Calculated properties

r2SCAN run on orthorhombic CoFe5Ga2 (Pbam) finished: energy above the ground-state hull = 24 meV per atom, cohesive energy per atom = 4.35 eV/atom, DOS at EF = 0.37 per eV per atom, unenhanced Sommerfeld coefficient γ = 7.04 mJ/(mol K²), calculated density = 8.21 g/cm³
PBEsol+DMFT run on SrRuGe3 (P63/mmc) finished: electronic specific heat coefficient Cel/T = 2.235 mJ/(mol K²)
r2SCAN run on NdPd3S4 (Pm-3n) finished: energy above the ground-state hull = 0.0 meV per atom, DOS at EF = 0.43 per eV per atom, unenhanced Sommerfeld coefficient γ = 8.16 mJ/(mol K²), calculated density = 6.43 g/cm³
r2SCAN+rVV10 run on orthorhombic S2SeY2 (Immm) finished: molar heat capacity at constant volume at 50 K = 33.5 J/(mol K), molar heat capacity at constant volume at 100 K = 74.0 J/(mol K), molar heat capacity at constant volume at 200 K = 106.5 J/(mol K), molar heat capacity at constant volume at 298 K = 116.0 J/(mol K), molar heat capacity at constant volume at 600 K = 122.5 J/(mol K), molar heat capacity at constant volume at 1000 K = 124.0 J/(mol K)
r2SCAN+U+rVV10 run on Bi-2201 (Bi2CuO6Sr2) (Cccm) finished: energy above the ground-state hull = 51 meV per atom, DOS at EF = 0.09 per eV per atom, unenhanced Sommerfeld coefficient γ = 2.3 mJ/(mol K²), calculated density = 7.20 g/cm³, energy of formation including the spin-orbit interaction = -1.848 eV/atom [experiment: Bi2CuO6Sr2 (Bi2201): density = 7.05 g/cm³ (maximum density of ceramics, approximate); Bi2CuO6Sr2 (phase not stated): Sommerfeld coefficient = 10 mJ/(mol K²) (single crystal, normal state in 5 T field, approximate, oxygen content 6+y)]
r2SCAN run on tetragonal Ag3Ba2Ga4Mg (P-4m2) finished: energy above the ground-state hull = 101 meV per atom, cohesive energy per atom = 2.87 eV/atom, DOS at EF = 0.64 per eV per atom, unenhanced Sommerfeld coefficient γ = 15.0 mJ/(mol K²), calculated density = 6.24 g/cm³
r2SCAN run on tetragonal As2CdSi (P-4m2) finished: energy above the ground-state hull = 98 meV per atom, cohesive energy per atom = 2.98 eV/atom, DOS at EF = 0.012 per eV per atom, unenhanced Sommerfeld coefficient γ = 0.12 mJ/(mol K²), calculated density = 5.02 g/cm³ [experiment: As2CdSi (chalcopyrite, I-42d): density = 5.12 g/cm³ (X-ray density, X-ray diffraction)]
r2SCAN run on orthorhombic Hf2In5Mg (Pbam) finished: energy above the ground-state hull = 49 meV per atom, cohesive energy per atom = 3.49 eV/atom, DOS at EF = 0.37 per eV per atom, unenhanced Sommerfeld coefficient γ = 6.96 mJ/(mol K²), calculated density = 9.18 g/cm³, energy of formation including the spin-orbit interaction = -0.190 eV/atom
r2SCAN run on Pd2VSe4 (C2/m) finished: energy above the ground-state hull = 94 meV per atom, cohesive energy per atom = 3.79 eV/atom, DOS at EF = 0.52 per eV per atom, unenhanced Sommerfeld coefficient γ = 8.54 mJ/(mol K²), calculated density = 7.08 g/cm³
r2SCAN run on orthorhombic Ga6Pd (Cmcm) finished: energy above the ground-state hull = 64 meV per atom, cohesive energy per atom = 3.15 eV/atom, DOS at EF = 0.29 per eV per atom, unenhanced Sommerfeld coefficient γ = 4.83 mJ/(mol K²), calculated density = 7.09 g/cm³
r2SCAN+rVV10 run on monoclinic Sb3Se6Sr (P21/m) finished: energy above the ground-state hull = 55 meV per atom, cohesive energy per atom = 3.31 eV/atom, DOS at EF = 0.30 per eV per atom, unenhanced Sommerfeld coefficient γ = 7.1 mJ/(mol K²), calculated density = 5.49 g/cm³, energy of formation including the spin-orbit interaction = -0.646 eV/atom
r2SCAN run on Ca2MgCu3As4 (P-4m2) finished: energy above the ground-state hull = 58 meV per atom, cohesive energy per atom = 3.57 eV/atom, DOS at EF = 0.13 per eV per atom, unenhanced Sommerfeld coefficient γ = 3.1 mJ/(mol K²), calculated density = 5.29 g/cm³
PBEsol+DMFT run on cubic ordered Zr0.5Ti0.5Co (Fm-3m), -0.8% biaxial strain in the (111) plane finished: electronic specific heat coefficient Cel/T = 10.408 mJ/(mol K²)
PBEsol+DMFT run on RuO2 (C2/m) finished: electronic specific heat coefficient Cel/T = 7.152 mJ/(mol K²) [experiment: RuO2 (P42/mnm): Sommerfeld coefficient = 5.13 mJ/(mol K²) (from 1.1 to 10 K, from the heat capacity, on a single crystal)]
r2SCAN+rVV10 run on orthorhombic CsFe2S3 (Cmcm) finished: molar heat capacity at constant volume at 50 K = 46.2 J/(mol K), molar heat capacity at constant volume at 100 K = 84.0 J/(mol K), molar heat capacity at constant volume at 200 K = 121.8 J/(mol K), molar heat capacity at constant volume at 298 K = 135.6 J/(mol K), molar heat capacity at constant volume at 600 K = 145.8 J/(mol K), molar heat capacity at constant volume at 1000 K = 148.2 J/(mol K)
PBEsol+DMFT run on corundum-type O3V2 finished: electronic specific heat coefficient Cel/T = 77.00 mJ/(mol K²)
r2SCAN run on orthorhombic Al3Ni4Zr2 (Cmce) finished: energy above the ground-state hull = 85 meV per atom, cohesive energy per atom = 5.10 eV/atom, DOS at EF = 0.77 per eV per atom, unenhanced Sommerfeld coefficient γ = 16.29 mJ/(mol K²), calculated density = 6.40 g/cm³
r2SCAN+rVV10 run on orthorhombic Bi2CoLa6 (Amm2) finished: energy above the ground-state hull = 58 meV per atom, cohesive energy per atom = 4.52 eV/atom, DOS at EF = 0.62 per eV per atom, unenhanced Sommerfeld coefficient γ = 13.14 mJ/(mol K²), calculated density = 7.57 g/cm³, energy of formation including the spin-orbit interaction = -0.571 eV/atom
r2SCAN run on orthorhombic Al5PdPtSr (Imm2) finished: energy above the ground-state hull = 12 meV per atom, cohesive energy per atom = 4.46 eV/atom, DOS at EF = 0.29 per eV per atom, unenhanced Sommerfeld coefficient γ = 5.36 mJ/(mol K²), calculated density = 5.74 g/cm³, energy of formation including the spin-orbit interaction = -0.760 eV/atom
r2SCAN run on monoclinic Al3H12LiMg (P21/c) finished: molar heat capacity at constant volume at 50 K = 36 J/(mol K), molar heat capacity at constant volume at 100 K = 85 J/(mol K), molar heat capacity at constant volume at 200 K = 158 J/(mol K), molar heat capacity at constant volume at 298 K = 211 J/(mol K), molar heat capacity at constant volume at 600 K = 306 J/(mol K), molar heat capacity at constant volume at 1000 K = 364 J/(mol K)
r2SCAN+U+rVV10 run on monoclinic CsI8MnTl2 (P2/m) finished: energy above the ground-state hull = 80 meV per atom, DOS at EF = 0.34 per eV per atom, unenhanced Sommerfeld coefficient γ = 9.7 mJ/(mol K²), calculated density = 5.89 g/cm³, energy of formation including the spin-orbit interaction = -0.673 eV/atom
r2SCAN run on tetragonal LaScY6 (P4/mmm) finished: energy above the ground-state hull = 66 meV per atom, cohesive energy per atom = 4.02 eV/atom, DOS at EF = 1.09 per eV per atom, unenhanced Sommerfeld coefficient γ = 20.56 mJ/(mol K²), calculated density = 4.50 g/cm³
PBEsol run on monoclinic AlNbO4 (P2/c) finished: ⟨ε∞⟩ = 5.046, mean linear thermal expansivity at room temperature = 4.340 ppm/K, overall Grueneisen parameter (T = 300 K) = 0.903, Cp at room temperature = 106.32 J/(mol K), entropy at 298.15 K = 86.22 J/(mol K), mean long-wavelength refractive index = 2.246 [experiment: AlNbO4 (C2/m): heat capacity = 98.88 J/(mol K) (polycrystal, 273 K, DSC)]
PBEsol+DMFT run on rhombohedral Co3IrNi3 (R3m) finished: electronic specific heat coefficient Cel/T = 89.74 mJ/(mol K²)
PBEsol+DMFT run on rhombohedral BaFeLa2 (R3m) finished: electronic specific heat coefficient Cel/T = 14.840 mJ/(mol K²)
r2SCAN+rVV10 run on monoclinic La10Sb3Se7 (C2/m) finished: energy above the ground-state hull = 9 meV per atom, cohesive energy per atom = 5.52 eV/atom, DOS at EF = 0.50 per eV per atom, unenhanced Sommerfeld coefficient γ = 23.6 mJ/(mol K²), calculated density = 6.36 g/cm³, energy of formation including the spin-orbit interaction = -2.045 eV/atom
r2SCAN run on quaternary Heusler AlCoFeTa finished: energy above the ground-state hull = 15 meV per atom, cohesive energy per atom = 5.61 eV/atom, DOS at EF = 0.26 per eV per atom, unenhanced Sommerfeld coefficient γ = 2.44 mJ/(mol K²), calculated density = 10.29 g/cm³, energy of formation including the spin-orbit interaction = -0.382 eV/atom
PBEsol+DMFT at 600 K with a fixed double counting run on tetragonal Ga3PdV4 (P-4m2), double counting: fixed, bands: pbesol, kelvin: 600 finished: DMFT magnetic-ion character of the band-edge states (lesser of the two edge values, 0 if there is no gap or a broad band defines it) = 0.00 %, electronic heat capacity coefficient by DMFT = 27.2 mJ/(mol K²)
r2SCAN run on monoclinic CuIr2La2 (C2/c) finished: energy above the ground-state hull = 46 meV per atom, cohesive energy per atom = 5.80 eV/atom, DOS at EF = 0.57 per eV per atom, unenhanced Sommerfeld coefficient γ = 6.70 mJ/(mol K²), calculated density = 11.19 g/cm³, energy of formation including the spin-orbit interaction = -0.588 eV/atom
r2SCAN run on monoclinic Ba5Pt (Cm) finished: energy above the ground-state hull = 74 meV per atom, cohesive energy per atom = 2.96 eV/atom, DOS at EF = 0.77 per eV per atom, unenhanced Sommerfeld coefficient γ = 10.92 mJ/(mol K²), calculated density = 4.51 g/cm³, energy of formation including the spin-orbit interaction = -0.291 eV/atom
r2SCAN run on orthorhombic IrRh5 (Amm2) finished: energy above the ground-state hull = 54 meV per atom, cohesive energy per atom = 5.68 eV/atom, DOS at EF = 1.49 per eV per atom, unenhanced Sommerfeld coefficient γ = 21.12 mJ/(mol K²), calculated density = 14.13 g/cm³, energy of formation including the spin-orbit interaction = 0.032 eV/atom
r2SCAN run on monoclinic Cu3S2Se2Si (C2) finished: energy above the ground-state hull = 4 meV per atom, cohesive energy per atom = 3.86 eV/atom, DOS at EF = 0.75 per eV per atom, unenhanced Sommerfeld coefficient γ = 14.16 mJ/(mol K²), calculated density = 4.84 g/cm³